{"formula": "Sr2Pd4InAs3", "sg": "P-4m2, no. 115", "xc": "r²SCAN", "E_above_hull [meV/atom]": 76, "cohesive energy E_c [eV atom⁻¹]": 3.90, "DOS at the Fermi level [per eV per atom]": 0.54, "unenhanced Sommerfeld coefficient γ [mJ/(mol K²)]": 12.7, "calculated density [g/cc]": 7.59}
{"formula": "pyrochlore La2Hf2O7", "sg": "Fd-3m", "xc": "r2SCAN, quasi-harmonic to first order, at constant pressure, with the electrons' part, if any", "constant-pressure heat capacity C_p at room temperature computed with the r2SCAN functional [J/(mol K)]": 227, "experiment": "heat capacity = 229.4 J/(mol K) (298.15 K, adiabatic calorimetry)"}
{"formula": "Ti2FeRu4RhB2", "sg": "P2/m, no. 10", "xc": "r²SCAN", "E_above_hull [meV/atom]": 0.0, "cohesive energy E_c [eV atom⁻¹]": 6.29, "DOS at the Fermi level [per eV per atom]": 0.38, "unenhanced Sommerfeld coefficient γ [mJ/(mol K²)]": 8.9, "calculated density [g/cc]": 9.13}
{"formula": "Pt5InSi", "sg": "P4/mmm", "xc": "r²SCAN", "E_above_hull [meV/atom]": 0.0, "cohesive energy E_c [eV atom⁻¹]": 5.67, "DOS at the Fermi level [per eV per atom]": 0.42, "unenhanced Sommerfeld coefficient γ [mJ/(mol K²)]": 6.86, "calculated density [g/cc]": 16.69, "spin-orbit-corrected formation energy per atom [eV atom⁻¹]": -0.560}
{"formula": "CsAgSe", "sg": "P63/mmc, no. 194", "xc": "r2SCAN+rVV10, harmonic", "maximum phonon frequency (r2SCAN) [1/cm]": 186, "r2SCAN vibrational entropy at 298 K [J/(mol K)]": 149.4, "wavenumber of the largest imaginary mode at the r²SCAN level (written as negative, 0 if absent) [1/cm]": 0, "one-dimensional root-mean-square displacement of silver at 0 K from r2SCAN [Å]": 0.0482, "r2SCAN Ag-projected mean phonon frequency ⟨ω⟩ [1/cm]": 83, "average spring constant of silver atoms at the r2SCAN level with a dispersion correction [N/m]": 54}
{"formula": "Ti2Mn3Sb2", "sg": "R3m, no. 160", "xc": "r²SCAN", "E_above_hull [meV/atom]": 90, "cohesive energy E_c [eV atom⁻¹]": 3.71, "DOS at the Fermi level [per eV per atom]": 0.56, "unenhanced Sommerfeld coefficient γ [mJ/(mol K²)]": 9.24, "calculated density [g/cc]": 6.80, "spin-orbit-corrected formation energy per atom [eV atom⁻¹]": -0.253}
{"formula": "PdCu2Ga8", "sg": "C2/m", "xc": "r²SCAN", "E_above_hull [meV/atom]": 98, "cohesive energy E_c [eV atom⁻¹]": 3.23, "DOS at the Fermi level [per eV per atom]": 0.33, "unenhanced Sommerfeld coefficient γ [mJ/(mol K²)]": 8.6, "calculated density [g/cc]": 7.38}
{"formula": "La3Ni", "sg": "Pnma, no. 62", "xc": "r²SCAN", "constant-volume heat capacity (Cv, 50 K) [J/(mol K)]": 68.8, "constant-volume heat capacity (Cv, 100 K) [J/(mol K)]": 90.0, "constant-volume heat capacity (Cv, 200 K) [J/(mol K)]": 97.2, "constant-volume heat capacity (Cv, 298 K) [J/(mol K)]": 98.4, "constant-volume heat capacity (Cv, 600 K) [J/(mol K)]": 99.6, "constant-volume heat capacity (Cv, 1000 K) [J/(mol K)]": 99.6}
{"formula": "YAu6In", "sg": "Pmm2, no. 25", "xc": "r²SCAN", "E_above_hull [meV/atom]": 41, "cohesive energy E_c [eV atom⁻¹]": 3.80, "DOS at the Fermi level [per eV per atom]": 0.32, "unenhanced Sommerfeld coefficient γ [mJ/(mol K²)]": 6.08, "calculated density [g/cc]": 15.1, "spin-orbit-corrected formation energy per atom [eV atom⁻¹]": -0.421}
{"formula": "Ta2Co2In", "sg": "P4/mbm, no. 127", "xc": "r²SCAN", "E_above_hull [meV/atom]": 67, "cohesive energy E_c [eV atom⁻¹]": 5.65, "DOS at the Fermi level [per eV per atom]": 0.28, "unenhanced Sommerfeld coefficient γ [mJ/(mol K²)]": 3.35, "calculated density [g/cc]": 12.89, "spin-orbit-corrected formation energy per atom [eV atom⁻¹]": -0.103}
{"formula": "SrPt2InSn", "sg": "P21/m, no. 11", "xc": "r²SCAN", "E_above_hull [meV/atom]": 0.0, "cohesive energy E_c [eV atom⁻¹]": 4.62, "DOS at the Fermi level [per eV per atom]": 0.47, "unenhanced Sommerfeld coefficient γ [mJ/(mol K²)]": 5.55, "calculated density [g/cc]": 10.13, "spin-orbit-corrected formation energy per atom [eV atom⁻¹]": -0.821}
{"formula": "amorphous Si-B-P-O (cation ratio Si:B:P = 67:28:5)", "xc": "r2SCAN+rVV10", "remark": "a learned potential made the glass", "vibrational contribution to the entropy at room temperature [k_B per atom]": 1.67, "vibrational zero-point energy [meV/atom]": 111}